Al2InN3 [P-3m1], -0.8% uniaxial strain along [11-20]
functional: r2SCAN meta-GGA
lattice constant a: 3.002 Å
lattice constant c: 7.460 Å
density: 6.047 g/cm³
mean distance to the nearest neighbour: 2.086 Å
shortest distance from In to its first shell of neighbours: 2.263 Å
longest distance from In to its first shell of neighbours: 2.272 Å

K2BaPtO4 [I-4m2], -2% biaxial strain in the (001) plane
functional: r2SCAN meta-GGA
lattice constant a: 6.174 Å
lattice constant c: 7.099 Å
density: 5.824 g/cm³
mean distance to the nearest neighbour: 2.210 Å
shortest distance from K to its first shell of neighbours: 2.450 Å
longest distance from K to its first shell of neighbours: 2.826 Å

CaCoGa4 [Cmcm], Ga-site Ge (Ge_{Ga}) (4-fold site), 6.25% Ge
functional: r2SCAN meta-GGA
lattice constant a: 4.059 Å
lattice constant b: 15.58 Å
lattice constant c: 6.478 Å
mean distance from the doped site to its 4 nearest neighbours: 2.434 Å
change in volume per atom: -0.213 %

AuC2K [P4/mmm]
functional: DFT (PBEsol)
lattice constant a: 4.227 Å
lattice constant c: 5.179 Å

C2Hf4InSb [P-6m2], at 5 GPa
functional: r2SCAN meta-GGA
lattice constant a: 3.317 Å
lattice constant c: 14.14 Å
density: 12.01 g/cm³
mean distance to the nearest neighbour: 2.450 Å
shortest distance from Sb to its first shell of neighbours: 2.954 Å
longest distance from Sb to its first shell of neighbours: 3.317 Å

InGa3Sb3As [Pmm2], -0.75% uniaxial strain along [100]
functional: r2SCAN meta-GGA
lattice constant a: 4.295 Å
lattice constant b: 8.703 Å
lattice constant c: 6.122 Å
density: 5.545 g/cm³
mean distance to the nearest neighbour: 2.599 Å
shortest distance from As to its first shell of neighbours: 2.500 Å

C14 ZrAl2 [P63/mmc]
functional: vdW-DF2
lattice constant a: 5.339 Å
lattice constant c: 8.863 Å
measured: a = 5.282, c = 8.748 Å (Zn2Mg type)

C2Sc3Ti [P63/mmc], at 6 GPa
functional: r2SCAN meta-GGA
lattice constant a: 3.265 Å
lattice constant c: 20.86 Å
density: 3.566 g/cm³
mean distance to the nearest neighbour: 2.386 Å
mean distance from the C site to its 6 nearest neighbours: 2.269 Å

MgCd2Hg4Te7 [P1], Ag substituting for Hg (site 2 of 4), 1 in 8
functional: r2SCAN meta-GGA
lattice constant a: 4.618 Å
lattice constant b: 10.36 Å
lattice constant c: 11.29 Å
mean distance from the doped site to its 4 nearest neighbours: 2.770 Å
change in volume per atom: -1.076 %

SrNiTeO6 [P312]
functional: DFT (PBEsol)
lattice constant a: 5.019 Å
lattice constant c: 5.420 Å

erbium monosilicide [Cmcm]
functional: OFR2
lattice constant a: 4.194 Å
lattice constant b: 10.355 Å
lattice constant c: 3.782 Å
measured: a = 4.19, b = 10.35, c = 3.78 Å (diffraction, on the paper's own axes)

KNS3 [R3m]
functional: r2SCAN meta-GGA
lattice constant a: 6.611 Å
lattice constant c: 9.596 Å
density: 2.048 g/cm³
mean distance to the nearest neighbour: 1.985 Å
mean distance from K to its 16 nearest neighbours: 3.558 Å

orthorhombic perovskite yttrium orthoscandate, Sc-site Cd (Cd_{Sc}), 1 in 8
functional: r2SCAN meta-GGA
lattice constant a: 5.736 Å
lattice constant b: 7.956 Å
lattice constant c: 5.427 Å
mean distance from the doped site to its 6 nearest neighbours: 2.199 Å
change in volume per atom: 1.104 %

C4Ta3Zr [C2/m], -0.8% uniaxial strain along [100]
functional: r2SCAN meta-GGA
lattice constant a: 10.53 Å
lattice constant b: 3.202 Å
lattice constant c: 5.548 Å
density: 12.30 g/cm³
mean distance to the nearest neighbour: 2.232 Å
shortest distance from Zr to its first shell of neighbours: 2.303 Å

HfPTi [P4/nmm]
functional: r2SCAN meta-GGA
lattice constant a: 3.642 Å
lattice constant c: 7.227 Å
density: 8.915 g/cm³
mean distance to the nearest neighbour: 2.619 Å
mean distance from Hf to its 5 nearest neighbours: 2.705 Å

farringtonite (magnesium orthophosphate)
functional: DFT (PBEsol)
lattice constant a: 5.094 Å
lattice constant b: 8.252 Å
lattice constant c: 8.873 Å
cell angle β: 120.85 degrees
measured: a = 5.079 Å (298 K, powder XRD, on the paper's own axes)

Mo5Sc [C2/m], -0.75% biaxial strain in the (001) plane
functional: r2SCAN meta-GGA
lattice constant a: 10.08 Å
lattice constant b: 3.154 Å
lattice constant c: 6.389 Å
density: 9.026 g/cm³
mean distance to the nearest neighbour: 2.701 Å
shortest distance from Mo to its first shell of neighbours: 2.636 Å

AgBiS4Sn [Imma]
functional: r2SCAN meta-GGA
lattice constant a: 7.762 Å
lattice constant b: 7.937 Å
lattice constant c: 11.19 Å
density: 5.431 g/cm³
mean distance to the nearest neighbour: 2.589 Å

ordered MgS0.25Te0.75 [Pmm2]
functional: r2SCAN meta-GGA
lattice constant a: 4.428 Å
lattice constant b: 8.919 Å
lattice constant c: 6.201 Å
density: 3.472 g/cm³
mean distance to the nearest neighbour: 2.634 Å
mean distance from Mg to its 4 nearest neighbours: 2.716 Å

half-Heusler IrMnSn
functional: LAK
lattice constant a: 6.241 Å
measured: a = 6.182 Å (diffraction)

NiAs-type aluminium arsenide [P63/mmc], Al-site Li (Li_{Al}), 1 in 18
functional: r2SCAN meta-GGA
lattice constant a: 3.762 Å
lattice constant c: 5.888 Å
mean distance from the doped site to its 6 nearest neighbours: 2.639 Å
change in volume per atom: -0.146 %

CSi7 [Pmm2], +1.2% uniaxial strain along [010]
functional: r2SCAN meta-GGA
lattice constant a: 3.629 Å
lattice constant b: 7.440 Å
lattice constant c: 5.146 Å
density: 2.493 g/cm³
mean distance to the nearest neighbour: 2.143 Å
shortest distance from Si to its first shell of neighbours: 1.942 Å

AuKPRb [Amm2], P-site C (C_{P}) (4-fold site), 1 in 8
functional: HSE06 hybrid DFT
lattice constant a: 6.507 Å
lattice constant b: 10.03 Å
lattice constant c: 7.382 Å
mean distance from the doped site to its 2 nearest neighbours: 2.063 Å
change in volume per atom: -0.722 %

ordered Zn0.5Cd0.5S0.25Se0.5Te0.25 [Amm2]
functional: r2SCAN meta-GGA
lattice constant a: 4.184 Å
lattice constant b: 8.363 Å
lattice constant c: 12.01 Å
density: 5.319 g/cm³
mean distance to the nearest neighbour: 2.496 Å